r²SCAN+U predicts that orthorhombic Bi2Fe4O9 [Pbam] has a largest spin moment within a sphere of 3.95 μB and a best other order less best altermagnet of -44 meV per magnetic atom. In experiments on Bi2Fe4O9 (Pbam), the ordered moment is 3.52 μB (single crystal, for Fe, 15 K, single-crystal neutron diffraction). r²SCAN+U predicts that trigonal CeFe(PO4)2 [P-3] has a largest spin moment within a sphere of 4.08 μB. r²SCAN+U gives monoclinic Sr2TiMoO6 [C2/m] a largest spin moment within a sphere of 1.02 μB. r2SCAN gives tetragonal CoIr [P4/mmm] a largest spin moment within a sphere of 1.99 μB. r2SCAN predicts that orthorhombic Mn3N4 [Pnma] has a largest spin moment within a sphere of 2.59 μB, a mean spin splitting in the top 1 eV of filled states of 0.019 eV, a mean spin splitting in the bottom 1 eV of empty states of 0.044 eV, a largest spin polarisation of a current of 19 % and a best other order less best altermagnet of 8.6 meV per magnetic atom. r²SCAN+U+rVV10 gives monoclinic FeTe2O5Cl [P21/c] a largest spin moment within a sphere of 3.94 μB and a best other order less best altermagnet of -3.8 meV per magnetic atom. Measurements on it find an ordered moment of 4 μB (for Fe, roughly, the largest amplitude in an elliptical, modulated cycloid, at 6 K, by neutron diffraction, on a single crystal). r2SCAN predicts that Sr3O2(PO4) [Cmc21] has a largest spin moment within a sphere of 0.44 μB and a best other order less best altermagnet of -9.6 meV per magnetic atom. r²SCAN+U gives orthorhombic Sr2YCu2AlO7 [Ima2] a largest spin moment within a sphere of 0.60 μB, a mean spin splitting in the top 1 eV of filled states of 0.008 eV, a mean spin splitting in the bottom 1 eV of empty states of 0.004 eV and a best other order less best altermagnet of 0.0 meV per magnetic atom.